Q: What does r2SCAN give for BaInSn3 in Cmcm?
A: The volume is 32.0 Å3/atom.

Task: estimate the BEEF-vdW result for Tl3IBr2 in Immm.
Answer: volume 43.4 Å3/atom

Q: What does LAK give for rhombohedral KNbO3 in R3m (-2% biaxial strain in the (0001) plane)?
A: The volume is 13.2 Å3/atom.
Experimentally, unstrained KNbO3 (P4mm) has a volume of 12.98 Å³/atom (diffraction).

Q: What does r2SCAN give for Ta3Fe3BiSb2 in P3m1?
A: The volume is 17.6 Å3/atom.

Q: What does BEEF-vdW give for C6H8N2O2 in P2_1/c (at 3 GPa)?
A: The volume is 8.2 Å3/atom.
In the lab, C6H8N2O2 (P21/c) at ambient pressure shows a volume of 9.13 Å³/atom (100 K, diffraction).

Task: estimate the HSE12 result for V5Cu in P2/m.
Answer: volume 12.9 Å3/atom

Task: estimate the r2SCAN result for Ca2ZnCd3Ga2Al2 in C2.
Answer: volume 21.5 Å3/atom

Q: What does r2SCAN give for Th5Be4Ga2Si5 in P3m1?
A: The volume is 19.8 Å3/atom.